Within r2SCAN, hexagonal CaCo6P4 (calcium cobalt phosphide) in P-6m2 is found to have a minimum Co–P interatomic distance of 2.22 Å and a minimum Ca–P interatomic distance of 2.75 Å.
The (0 0 1) face of monoclinic NiCu16ZnGe6 (nickel copper zinc germanide) in Pm was studied in RPBE, where its RPBE-calculated hydrogen adsorption energy ΔE_H* equals -0.18 eV.
Within B3LYP, Ba3Zr2S7 in P42/mnm (on the r2SCAN+rVV10 structure) is found to have a calculated lowest direct bandgap of 2.10 eV. As measured, it has a band gap of 1.28 eV (single crystal, 295 K, photoluminescence peak).
tetragonal CsNa2TaS4 (cesium sodium tantalum sulfide) in I-42m was studied in r2SCAN, where its average volume per atom equals 29.6 Å³ per atom.
Within r2SCAN+rVV10, Ba2InSe4 in P-1 is found to have an occupied Se 4p band center relative to the valence band maximum of -1.77 eV.
monoclinic Mg3SnTe4 (magnesium tin telluride) in P2/c was studied in r2SCAN+rVV10, where its electric field gradient Vzz at Sn equals 0.98 ×10²¹ V/m² and its ηQ(Sn) equals 0.16.
The (100) surface of TiNbSi4 in C2/m (13.6 Å film) was studied in PBEsol, where its calculated bandgap equals 0.00 eV.
tetragonal LaCuSb2 (lanthanum copper antimonide) in P4/nmm was studied in PBEsol + spin-orbit coupling, where its maximum phonon energy equals 22 meV.
Within HSE06 + spin-orbit coupling, positive charge carriers (holes) in orthorhombic Cu2MoO4 (copper molybdenum oxide) in Fddd is found to have a Seebeck coefficient at 600 K and a carrier concentration of 1e+18 cm⁻³ of 629 uV/K, a Seebeck coefficient at 600 K and a carrier concentration of 1e+19 cm⁻³ of 431 uV/K, a Seebeck coefficient at 600 K and a carrier concentration of 1e+20 cm⁻³ of 238 uV/K and a Seebeck coefficient at 600 K and a carrier concentration of 1e+21 cm⁻³ of 83 uV/K.
tetragonal TaNbAu2 intermetallic in P4/mmm (on the lattice of TaNbPd2) was studied in PBEsol, where its phonon-limited in-plane resistivity ρab at room temperature equals 9.927 μΩ-cm, its phonon contribution to the c-axis resistivity at room temperature equals 17.86 μΩ-cm, its e-ph coupling constant equals 0.553 and its electron mean free path (EMFP) at room temperature equals 7.093 nm.
Within r2SCAN, monoclinic Y6Ge3AsS2 in C2/m is found to have a 44 component of the elastic stiffness tensor in Voigt notation of 62.0 GPa, a 55 component of the elastic stiffness tensor in Voigt notation of 36.7 GPa, a 66 component of the elastic stiffness tensor in Voigt notation of 28.2 GPa, a 15 component of the elastic stiffness tensor in Voigt notation of 12.8 GPa, a 25 component of the elastic stiffness tensor in Voigt notation of -1.8 GPa and a 35 component of the elastic stiffness tensor in Voigt notation of -16.2 GPa.
Within r2SCAN+U, beta-Ni2As2O7 in C2/m is found to have a mean Bader atomic volume of nickel of 9.7 Å^3, a mean Bader atomic volume of arsenic of 7.0 Å^3 and a mean Bader atomic volume of oxygen of 13.5 Å^3.
tetragonal YRh2Ge (yttrium rhodium germanide) in I4/mmm was studied in r2SCAN, where its bare intraband plasma frequency ħω_p equals 4.78 eV, its smallest principal Drude plasma energy ħω_p equals 2.32 eV, its lowest plasmon frequency equals 14.36 eV, its solar absorptance at zero transmittance equals 45 %, its daylight transmittance of a 10 nm film equals 22 % and its width of the photon-energy range with hyperbolic dispersion equals 0.07 eV.
Within r2SCAN+rVV10, triclinic C17H13NO in P-1 is found to have a minimum H–N interatomic distance of 1.04 Å, a minimum C–H interatomic distance of 1.08 Å, a minimum C–O interatomic distance of 1.25 Å, a minimum C–N interatomic distance of 1.36 Å and a C–C nearest-neighbor distance of 1.37 Å.
PbS2 in P42/mnm was studied in r2SCAN, where its minimum optical phonon frequency ω_min at the Γ point (imaginary modes negative) equals -70.35 cm⁻¹.
Within r2SCAN+rVV10, hexagonal C6H9N3S3 in P6_3/m is found to have an electric field gradient Vzz at N of -7.79 ×10²¹ V/m², a ηQ(N) of 0.29, a modulus of the nitrogen nuclear quadrupole coupling e²Qq/h of 3.85 MHz, a position of the highest-frequency peak in the nitrogen NQR spectrum of 3.17 MHz, an electric field gradient Vzz at S of -20.3 ×10²¹ V/m² and a ηQ(S) of 0.92.